Computed values

Calculations on Mg3Sc4S8 (C2/m, No. 12) with r2SCAN meta-GGA yield a minimum Sc–S interatomic distance of 2.57 Å and a minimum Mg–S interatomic distance of 2.58 Å. With r²SCAN+U+rVV10, we obtain for SrCoI4 (I4_1/amd, No. 141) an E_hull of 62 meV per atom, a density of 4.31 g cm⁻³ and a formation energy per atom including spin-orbit coupling of -1.031 eV/atom. With HSE06 hybrid DFT, we obtain for gold-site thulium (Tm_Au) in AuOF (R-3, No. 148) (remark: 4f levels left out) a charge-state transition level (+/0) referenced to the VBM of 0.59 eV and a donor ionization energy (+/0) of 2.64 eV. With r²SCAN+U, we obtain for MnFeSiO4 (Pnma) an rms displacement of Si along the a axis at 298 K of 0.070 Å, a u_rms(Si) along b at 298 K of 0.070 Å, an rms displacement of Si along c at 298 K of 0.059 Å, an rms displacement of O along the a axis at 298 K of 0.087 Å, a u_rms(O) along b at 298 K of 0.086 Å and an rms displacement of O along c at 298 K of 0.076 Å. Calculations on gamma-titanium aluminide (P4/mmm, No. 123) (+3.6% [001]/[110] shear strain) with r2SCAN meta-GGA yield a lowest zone-centre optic mode frequency (negative when imaginary) of 269.0 cm-1. With r²SCAN+rVV10 with HSE06 band edges, we obtain for a vacancy on the sulfur sublattice (V_S) in gallium(II) sulfide (P-6m2, No. 187) (Wyckoff position 2g (0, 0, 0.35)) a number of unpaired spins in charge state 0 of 0.00, a number of unpaired spins in charge state -1 of 1 and a number of unpaired spins in charge state -2 of 0.00. Calculations on the In0.4375Ga0.5625As0.6875Sb0.3125–In0.4375Al0.5Ga0.0625As0.1875Sb0.8125 heterointerface on GaSb(001) with HSE06 with spin–orbit coupling yield a CBO (In0.4375Al0.5Ga0.0625As0.1875Sb0.8125 − In0.4375Ga0.5625As0.6875Sb0.3125) of 0.877 eV, a VBO (In0.4375Ga0.5625As0.6875Sb0.3125 − In0.4375Al0.5Ga0.0625As0.1875Sb0.8125) of -0.0455 eV, a calculated band gap E_g of In0.4375Ga0.5625As0.6875Sb0.3125 of 0.163 eV and a calculated band gap E_g of In0.4375Al0.5Ga0.0625As0.1875Sb0.8125 of 0.994 eV. Calculations on MnMoSe4 (P-6m2, No. 187) with r²SCAN+rVV10 shifted to the HSE06 gap yield a calculated absorption onset relative to the band gap of 0.79 eV, a direct absorption onset at α = 10 μm⁻¹ of 1.79 eV, an α_direct at λ = 589 nm of 25 per μm and an ideal solar cell efficiency for a 0.5 μm thick absorber with direct absorption only of 11.6 %. With r²SCAN+rVV10, we obtain for the tetragonal Nb4N5(100)/trigonal BiPO4(10-10) interface a minimum distance across the interface d_min of 2.12 Å. Calculations on Cs2LiAlCl6 (Fm-3m) (+2.25% biaxial strain in the (111) plane) with r2SCAN meta-GGA yield a calculated energy band gap of 4.61 eV. With r²SCAN+rVV10, we obtain for Im-3m Na(100) on Fd-3m ScNi2(111), fit 3 an interfacial work of separation of 1.38 J/m^2, a minimum distance across the interface d_min of 2.56 Å and a ΔΦ (Na relative to ScNi2) of -2.11 eV. Calculations on ZnN4H8Cl2 (C2/m, No. 12) with SOGGA11 (remark: doubtful: it relaxed to a cell whose proportions differ from the given one's by over 8%) yield a volume per atom of 13.5 Å³ per atom. When it is measured, the volume is 9.44 Å³/atom (diffraction). Calculations on ordered Sr0.75Ca0.25Si2 (R32, No. 155) with r2SCAN meta-GGA yield a zz component of the Sr electric-field-gradient tensor in its principal axis system of 3.92 ×10²¹ V/m², an EFG asymmetry parameter η at the Sr site of 0.05, a size of the Sr NMR quadrupolar coupling C_Q of 28.9 MHz, a highest ν_NQR(Sr) of 4.82 MHz, a zz component of the Ca electric-field-gradient tensor in its principal axis system of 1.70 ×10²¹ V/m² and an EFG asymmetry parameter η at the Ca site of 0.00. With HSE06 hybrid DFT, we obtain for niobium-site tantalum (Ta_Nb) in a-O0.7143Nb0.2857 (arithmetic mean over sites) (remark: this method failed its lab check; a learned potential made the glass; the carrier often lies away from the defect) an acceptor ionization energy (0/−) of 3.98 eV, a charge-state transition level (0/−) under the CBM of 0.34 eV, a charge-state transition level (−/2−) referenced to the VBM of 3.97 eV, a charge-state transition level (−/2−) under the CBM of 0.35 eV, a charge-state transition level (0/2−) referenced to the VBM of 3.97 eV and a charge-state transition level (0/2−) under the CBM of 0.34 eV. Calculations on a film of orthorhombic Sr2Ta2O7(010) on orthorhombic perovskite GdGaO3(001) with r²SCAN+rVV10 with HSE06 band edges (remark: 4f levels left out) yield a VBO (Sr2Ta2O7 − GdGaO3) of -1.03 eV and a CBO (Sr2Ta2O7 − GdGaO3) of -2.50 eV. Calculations on AgZn2InTe4 (I-42m, No. 121) with r²SCAN with spin–orbit coupling (remark: The undoped crystal's own electrons and holes change the coefficient by 10 μV/K or more up to 10¹⁸ per cm³ at 900 K, and the second set's often at heavier doping and lower temperature too. Those values hang on the gap, and on giving electrons and holes the same relaxation time. r2SCAN usually makes a gap too narrow. HSE06 gives these bands a gap of 1.28 eV) yield an intrinsic S_aa(600 K) of -502 uV/K, an intrinsic S_aa(900 K) of -328 uV/K, an intrinsic c-axis thermopower at 600 K of -490 uV/K and an intrinsic c-axis thermopower at 900 K of -309 uV/K.